{"formula": "Fm-3m TaC(100) on F-43m YNiSb(100)", "xc": "r2SCAN+rVV10", "minimum interfacial distance [Å]": 1.82, "potential step due to the interface dipole [eV]": 0.12}
{"formula": "CaCd3Se4", "sg": "P-43m", "xc": "r2SCAN+rVV10", "elastic shear modulus [GPa]": 9, "Young's modulus of elasticity [GPa]": 26}
{"formula": "CrFePt6", "sg": "P4/mmm", "case": "-1.6% biaxial strain in the (110) plane", "xc": "PBEsol+DMFT", "largest persistent d-electron local moment in the paramagnet [μ_B]": 3.517, "maximum instantaneous local moment of a d shell [μ_B]": 3.762}
{"formula": "Ca2Ag3ZnAl4", "sg": "P-4m2", "xc": "r²SCAN", "stiffness coefficient c11 [GPa]": 99.8, "stiffness coefficient c12 [GPa]": 41.3, "stiffness coefficient c13 [GPa]": 59.2, "stiffness coefficient c33 [GPa]": 102, "stiffness coefficient c44 [GPa]": 25.8, "stiffness coefficient c66 [GPa]": 28.3}
{"formula": "CuFeCr4Se8", "sg": "F-43m", "xc": "r²SCAN", "remark": "may be too low, without LO-TO splitting", "highest lattice vibrational frequency [cm⁻¹]": 285}
{"formula": "Cs2Ni3S4", "sg": "P6_3/mmc", "xc": "r2SCAN+SOC", "remark": "The undoped crystal's own electrons and holes change the coefficient by 10 μV/K or more up to 10¹⁹ per cm³ at 900 K, and the second set's often at heavier doping and lower temperature too. Those values, of which some even have their sign reversed, hang on the gap, and on giving electrons and holes the same relaxation time. r2SCAN usually makes a gap too narrow", "intrinsic a-axis thermopower at 600 K [μV/K]": -559, "intrinsic a-axis thermopower at 900 K [μV/K]": -479}
{"formula": "KYS2", "sg": "P6_3/mmc", "xc": "GGA-PBEsol", "lowest optical-branch frequency at the BZ center (negative for an imaginary mode) [cm⁻¹]": 47.56, "κl,avg (300 K) [W m-1 K-1]": 4.967, "basal-plane (⊥ c) lattice thermal conductivity at T = 300 K [W m-1 K-1]": 6.223, "lattice thermal conductivity in the c direction at 300 K [W m-1 K-1]": 2.455, "average lattice thermal conductivity of the isotopically pure crystal at 300 K [W m-1 K-1]": 5.003}
{"formula": "TiZn2", "sg": "Fd-3m", "xc": "r²SCAN", "Ti 3d PDOS at EF (states/eV/Ti atom)": 0.84, "Zn 3d PDOS at EF (states/eV/Zn atom)": 0.012}
{"formula": "CoPuO4(OH)2", "sg": "P-1", "xc": "r2SCAN+U", "effective density of states in the valence band at 300 K [cm⁻³]": 1.6e+20, "energy separation to the next valence band of the same spin [eV]": 0.16, "splitting between the highest spin-up and highest spin-down valence states [eV]": 0.06}
{"formula": "ZrRhSi", "sg": "P2_1/m", "xc": "r²SCAN", "mean atoms-in-molecules (AIM) basin volume for Zr [Å³]": 13.5, "mean atoms-in-molecules (AIM) basin volume for Rh [Å³]": 18.7, "mean atoms-in-molecules (AIM) basin volume for Si [Å³]": 15.7}
{"formula": "SnS", "sg": "Cmc2_1", "xc": "r2SCAN+rVV10", "ratio of bulk to shear moduli (K/G)": 1.41, "vl [km/s]": 3.36, "shear-wave speed cs [km/s]": 2.03, "vm [km/s]": 2.24, "characteristic Debye temperature Θ [K]": 230, "amorphous limit of the lattice thermal conductivity [W m-1 K-1]": 0.49, "experimental value": "SnS (Pnma): longitudinal speed of sound = 3715 m/s, or 3.715 km/s (ultrasonic pulse echo), transverse speed of sound = 1701 m/s (ultrasonic pulse echo); SnS (orthorhombic, Pnma): Debye temperature = 270 K (80 K)"}
{"formula": "GaB3N2P2", "case": "2D sheet, in-plane uniaxial ε = +2%, ⊥ shortest lattice translation", "xc": "PET-OMat-S (machine-learned potential)", "E(ε) − E(0) [meV per atom]": 4.609, "uniaxial stress (tension positive) [N/m]": 3.546}
{"formula": "SrYBr5", "sg": "P2_1/m", "xc": "r2SCAN+rVV10", "mh* (19° from a*) [m_0]": 1.4, "hole effective mass at 19 degrees from the crystallographic c direction [m_0]": 9.5, "effective mass of holes in the b direction [m_0]": 11}
{"formula": "FeRh2", "sg": "P-3m1", "xc": "r²SCAN", "Fermi-level density of states [per eV per atom]": 1.11}
{"formula": "CaSi2B2O8", "sg": "Pnma", "case": "pH: 7", "xc": "a Pourbaix diagram (r2SCAN, with tabulated energies of ions and oxides)", "aqueous decomposition free energy ΔG_pbx at 1.23 V and pH 7 [eV atom⁻¹]": 0.09, "fraction of non-O, non-H atoms dissolved or released as gas at pH 7 and 1.23 V [%]": 100, "PBR based on oxygen-containing solid products (pH 7, 1.23 V)": 0.0}
{"formula": "Ag2Nb4O11", "sg": "Cc", "xc": "r²SCAN", "largest electro-optic tensor element rij [pm/V]": 76.3, "maximum n³r [pm/V]": 1212, "maximum electro-optic figure of merit n³r/ε (ε along the field) [pm/V]": 9.45}
{"formula": "SiAs2S5", "sg": "C2", "xc": "r2SCAN+rVV10", "formation enthalpy [eV atom⁻¹]": -0.32}
{"formula": "UO2F2", "sg": "R-3m", "xc": "r2SCAN+rVV10", "convex hull distance ΔE_hull [meV per atom]": 0.0, "cohesive energy per atom [eV atom⁻¹]": 6.16, "ρ_calc [g/cm³]": 6.67, "energy of formation including the spin-orbit interaction [eV atom⁻¹]": -3.474, "experimental value": "density = 6.37 g/cm³ (computed from X-ray data), formation enthalpy = -1653 kJ/mol"}
{"formula": "HfNb2Si2", "sg": "P4/mbm", "xc": "r²SCAN", "unscreened plasma energy of the conduction electrons [eV]": 2.67, "lowest bare plasma energy over all polarisations [eV]": 2.39, "energy of the lowest-lying plasmon [eV]": 19.62, "total solar absorptance of an opaque surface [%]": 45, "daylight transmittance of a 10 nm film [%]": 21, "bandwidth of hyperbolic dispersion [eV]": 0.00}
{"formula": "LuAlO3", "sg": "P6_3/mmc", "xc": "r²SCAN", "net magnetization [Bohr magnetons per atom]": 0.00}
{"formula": "CdZn5STe3Se2", "sg": "Pm", "xc": "LDA", "calculated minimum direct band gap [eV]": 0.674}
{"formula": "Ca3LaPt8", "sg": "P3m1", "xc": "r²SCAN", "interband ε2 at 0.5 eV": 45, "interband ε2 at 0.75 eV": 49, "interband ε2 at 1 eV": 42, "interband ε2 at 1.25 eV": 36, "interband ε2 at 1.5 eV": 28, "interband ε2 at 2 eV": 18}
{"formula": "Y6Ni3Rh3Bi4Sb2", "sg": "Pmm2", "xc": "r²SCAN", "volume [Å3/atom]": 23.0}
{"formula": "AgCu3In4Te8", "sg": "P1", "xc": "r2SCAN+SOC", "remark": "The undoped crystal's own electrons and holes change the coefficient by 10 μV/K or more up to 10¹⁸ per cm³ at 600 K and up to 10¹⁹ at 900 K, and the second set's often at heavier doping and lower temperature too. Those values, of which some even have their sign reversed, hang on the gap, and on giving electrons and holes the same relaxation time. r2SCAN usually makes a gap too narrow. HSE06 gives these bands a gap of 0.75 eV", "intrinsic charge-carrier density (ni, 300 K) [cm⁻³]": 5.5e+15, "intrinsic charge-carrier density (ni, 600 K) [cm⁻³]": 3.4e+17, "intrinsic charge-carrier density (ni, 900 K) [cm⁻³]": 2.1e+18}